Calculations on triclinic MgGa2Se2Te2 [#1] with GGA-PBEsol yield a bulk modulus of 31 GPa.
Calculations on orthorhombic ZnNiO(AsO4) [#62] with r²SCAN+U shifted to the HSE06 gap yield a refractive index at long wavelengths of 2.12, an electronic permittivity of 4.48, a refractive index at 589 nm of 2.37, a birefringence at long wavelengths of 0.273, a birefringence at 589 nm of 0.431 and an onset of direct absorption at 1 per μm of 2.32 eV.
With r²SCAN, we obtain for cubic TiCrRhZn [#216] a wavelength (dip in reflectance) of 450 nm and a reflectance (dip in reflectance) of 48 %.
Calculations on Ta2O5 [Cmmm] (-1% biaxial strain in the (001) plane) with PET-OMAD-S (machine-learned potential) yield a volume of 13.5 Å³ per atom. Measurements on unstrained Ta2O5 (Pmmm) find a volume of 12.73 Å³/atom (diffraction).
Calculations on rhombohedral UGeCl6 [#148] with r²SCAN+U yield an electrons per atom (filled shells, Cl 3p) of 5.3 and a band centre from the valence band top (filled shells, Cl 3p) of -2.92 eV.
With PET-OMat-S (machine-learned potential), we obtain for HgGa4Sb4Te [R3m] (+2% uniaxial strain along [11-20]) an energy relative to the unstrained cell of 2.139 meV/atom and a uniaxial stress, positive in tension of 1.112 GPa.
With HSE, we obtain for a defect pair of a Ti atom occupying a Hf lattice site and an Al atom occupying a Hf lattice site in ordered Hf0.5Zr0.5O2 [#7] (ordered alloy structure) (remark: Al_Hf–Ti_Hf(+1) can rearrange into a lower defect; Al_Hf–Ti_Hf can rearrange into a lower defect; the host may rearrange around Al_Hf–Ti_Hf(+1)) a binding energy (positive if they attract) (Al_Hf(0) + Ti_Hf(+1) → Al_Hf–Ti_Hf(+1)) of 0.31 eV.
With r²SCAN+rVV10, we obtain for Ag2CdGeTe4 [I-42m] an energy above hull of 12 meV/atom, a cohesive energy of 2.88 eV/atom, a density of 5.98 g/cm³ and a formation energy with spin-orbit coupling of -0.160 eV/atom.
With r²SCAN, we obtain for tetragonal HfSnSb [#129] an electrons per atom (filled shells, Hf 5d) of 3.2, a band centre from the Fermi level (filled shells, Hf 5d) of -2.10 eV, an electrons per atom (filled shells, Sn 5s) of 1.3, a band centre from the Fermi level (filled shells, Sn 5s) of -7.73 eV, an electrons per atom (filled shells, Sn 5p) of 2.7 and an electrons per atom (filled shells, Sb 5s) of 1.6.
With r²SCAN, we obtain for Sc2Ti2O7 [Fd-3m] a volume of 10.7 Å³ per atom.
With r²SCAN, we obtain for V on Al's site in amorphous LaAlO3 (mean over sites) (remark: the same calculation in HSE06 failed its lab check; a learned potential made the glass) a transition level above valence band (+2/+1) of 1.41 eV, a transition level above valence band (+1/0) of 2.39 eV and a transition level above valence band (0/-1) of 3.66 eV.
With r²SCAN, we obtain for La5AuGe2 [I4/mcm] a states at the Fermi level per eV per atom of its element (La 5d) of 0.70, a states at the Fermi level per eV per atom of its element (La 4f) of 0.10, a states at the Fermi level per eV per atom of its element (Au 5d) of 0.042, a states at the Fermi level per eV per atom of its element (Ge 4s) of 0.021 and a states at the Fermi level per eV per atom of its element (Ge 4p) of 0.17.
Calculations on tetragonal LaCo2GeB [#107] with r²SCAN yield a bulk modulus of 121 GPa.
With r²SCAN with HSE06 band edges, we obtain for interstitial Se in orthorhombic Mg3SeS2 [#71] a transition level above valence band (+2/+1) of 0.35 eV, a transition level below conduction band (+2/+1) of 2.88 eV, a transition level above valence band (+1/0) of 0.44 eV and a transition level below conduction band (+1/0) of 2.78 eV.
With r²SCAN, we obtain for orthorhombic Na3TlO2 [#62] a strongest infrared line of 284 cm-1, a strongest infrared line's intensity of 688 km/mol, a total infrared intensity of 2865 km/mol and a highest polar longitudinal frequency of 482 cm-1.
Calculations on chalcopyrite BeGeAs2 (bands: hse06, direction: fastest, kelvin: 300, field: 100, length: 50) with ensemble Monte Carlo (on r²SCAN's valleys corrected by HSE06) yield a maximum drift velocity of electrons of 0.77 10⁷ cm/s, a field at which electrons reach 90% of their maximum velocity of 22 kV/cm, a fall of the electrons' velocity between the field of its maximum and twice that field of 9 %, a drift velocity of electrons at 100 kV/cm of 0.67 10⁷ cm/s, a mean energy of electrons at 100 kV/cm of 0.276 eV and a mean velocity of electrons over their first 50 nm at 100 kV/cm of 1.05 10⁷ cm/s.
With r²SCAN, we obtain for hexagonal BaAl5 [#191] a states at the Fermi level per eV per atom of its element (Ba 5d) of 0.37 and a states at the Fermi level per eV per atom of its element (Al 3p) of 0.29.
Calculations on orthorhombic Y2FeRhGa4 [#38] with r²SCAN yield a states at the Fermi level of 0.43 per eV per atom.
Calculations on ScPtZn4 [P6/mmm] with r²SCAN yield an interband ε2 (0.5 eV) of 59, an interband ε2 (0.75 eV) of 51, an interband ε2 (1 eV) of 44, an interband ε2 (1.25 eV) of 39, an interband ε2 (1.5 eV) of 20 and an interband ε2 (2 eV) of 16.
Calculations on monoclinic Y4Sb2AsS [#10] with r²SCAN+rVV10 yield an interband ε2 (3 eV) of 10 and an interband ε2 (5 eV) of 8.6.
Calculations on tetragonal Zr8CuAl2 [#123] with r²SCAN yield an electrons per atom (filled shells, Zr 4d) of 3.1, a band centre from the Fermi level (filled shells, Zr 4d) of -1.49 eV, an electrons per atom (filled shells, Cu 3d) of 9.6, a band centre from the Fermi level (filled shells, Cu 3d) of -3.63 eV, an electrons per atom (filled shells, Al 3p) of 2.4 and a band centre from the Fermi level (filled shells, Al 3p) of -2.25 eV.
Calculations on 119Sn Mössbauer spectroscopy of tetragonal BaIr2Sn2 [#139] with r²SCAN yield an isomer shift against CaSnO3 or SnO2 (Sn) of 1.71 mm/s, a quadrupole splitting (Sn) of -0.70 mm/s, a field gradient Vzz (Sn) of 8.49 ×10²¹ V/m² and a field gradient's asymmetry (Sn) of 0.00.
Calculations on cubic HfN(100)/rhombohedral SnSb2Te4(0001) with r²SCAN+rVV10 with HSE06 band edges (remark: this method failed a lab check: a barrier's change between two metals on one substrate) yield an electron barrier of -0.443 eV and a hole barrier of 0.661 eV.
Calculations on a Co atom occupying a W site in amorphous O0.75W0.25 with HSE (remark: this method failed its lab check; a learned potential made the glass; often metastable) yield a standard deviation over sites of the transition level above valence band (-1/-2) of 0.40 eV.
Calculations on CaLa2TiO6 [P21/c] with r²SCAN yield a theoretical least direct gap of 3.78 eV.
Calculations on SiOS [I212121] with r²SCAN+rVV10 yield a density of 2.34 g/cm³, an energy above competing phases of 109 meV/atom and a cohesive energy of 5.38 eV/atom.
With r²SCAN, we obtain for 119Sn Mössbauer spectroscopy of tetragonal Zr2SnSb2 [#127] an isomer shift against CaSnO3 or SnO2 (Sn) of 2.36 mm/s, a quadrupole splitting (Sn) of -4.17 mm/s, a field gradient Vzz (Sn) of 50.3 ×10²¹ V/m² and a field gradient's asymmetry (Sn) of 0.00.
Calculations on Ti3TaAl2C2 [P3m1] with PET-OMat-S (machine-learned potential) yield a lowest optical phonon at the zone centre (negative if imaginary) of 80.49 cm⁻¹.
Calculations on rhombohedral Tb(HCO2)3 [#160] with r²SCAN yield a mean phonon frequency (Tb) of 131 cm-1, a mean phonon frequency (H) of 1680 cm-1, a mean phonon frequency (C) of 920 cm-1 and a mean phonon frequency (O) of 496 cm-1.
With HSE, we obtain for trigonal Ac3ScP2N6 [#164] a theoretical band gap of 1.89 eV.
Calculations on the rhombohedral RhF3(01-12)/rhombohedral Al2O3(01-12) heterointerface with r²SCAN+rVV10 with HSE06 band edges yield a valence offset (film less substrate) of 0.817 eV and a conduction offset (film less substrate) of -4.18 eV.
Calculations on a (110) slab of tetragonal Th3Si2 [#127] with r²SCAN yield a surface energy of 1.54 J/m².